{"compound": "intermetallic KNa₅Bi₂", "space_group": "I4₁/amd, No. 141", "method": "r2SCAN+rVV10", "calculated density [g cm⁻³]": 4.17, "energy above the convex hull of competing phases [meV atom⁻¹]": 7, "cohesive energy per atom [eV per atom]": 1.97}
{"compound": "intermetallic Ti₂In", "space_group": "I4/mmm, No. 139", "method": "DFT-PBEsol", "bulk resistivity × MFP, c direction [10⁻¹⁶ Ω m²]": 14.07}
{"compound": "hcp Cd", "space_group": "P6₃/mmc, No. 194", "method": "MACE-MPA-0 (machine-learned potential)", "bulk elastic modulus [GPa]": 34, "measured": "bulk modulus 46 GPa"}
{"compound": "LuOCl", "space_group": "C2/m", "method": "DFT-r2SCAN", "calculated density [g cm⁻³]": 6.34, "energy above the convex hull of competing phases [meV atom⁻¹]": 37, "cohesive energy per atom [eV per atom]": 6.17}
{"compound": "ZrTa₂C₃ (zirconium tantalum carbide)", "space_group": "C2/c, No. 15", "method": "revPBE", "electronic DOS in a window of about ±0.4 eV centered on the Fermi energy [states/eV per atom]": 0.288}
{"compound": "Mg2CoH5", "space_group": "P4/nmm", "method": "DFT-PBE", "bulk elastic modulus [GPa]": 71}
{"compound": "L12 Ag₃Mg", "method": "DFT-PBEsol", "calculated band gap [eV]": 0.00}
{"compound": "post-perovskite IrNaO₃", "method": "DFT-r2SCAN", "calculated density [g cm⁻³]": 7.84, "cohesive energy per atom [eV per atom]": 4.53, "electronic DOS g(E_F) [per eV per atom]": 0.47}
{"compound": "NbReO6", "space_group": "C2/m", "method": "DFT-r2SCAN", "magnetic moment [Bohr magnetons per atom]": 0.00}
{"compound": "VNbC (vanadium niobium carbide)", "space_group": "P3m1, No. 156", "method": "DFT-PBEsol", "calculated band gap [eV]": 0.00}
{"compound": "BaPt4Ge12", "space_group": "Im-3", "method": "a learned potential, quasi-harmonic to first order, on a structure that the potential relaxed and DFT didn't", "coefficient of linear thermal expansion parallel to c at room temperature (machine learning force field) [ppm/°C]": 9.5}
{"compound": "NbSBr", "space_group": "I4̄m2, No. 119", "method": "DFT-HSE06", "calculated minimum direct band gap [eV]": 0.74}
{"compound": "Cu2ZnGeTe4", "space_group": "I-42m", "method": "DFT-r2SCAN", "mean atomic volume [Å³/atom]": 27.2}
{"compound": "Zr₅Ir₃H (zirconium iridium hydride)", "space_group": "P6₃/mcm, No. 193", "method": "DFT-PBEsol", "mean linear thermal expansion coefficient at room temperature (full QHA, PBEsol) [ppm/°C]": 10.0, "degree of compensation of positive thermal expansion by NTE modes at room temperature, calculated with PBEsol [%]": 0.0}
{"compound": "chalcopyrite SnBeP₂", "method": "DFT-r2SCAN", "mean atomic volume [Å³/atom]": 19.9}
{"compound": "K₂CrO₃ (potassium chromium oxide)", "space_group": "Cmcm, No. 63", "method": "DFT-HSE06", "calculated minimum direct band gap [eV]": 3.14}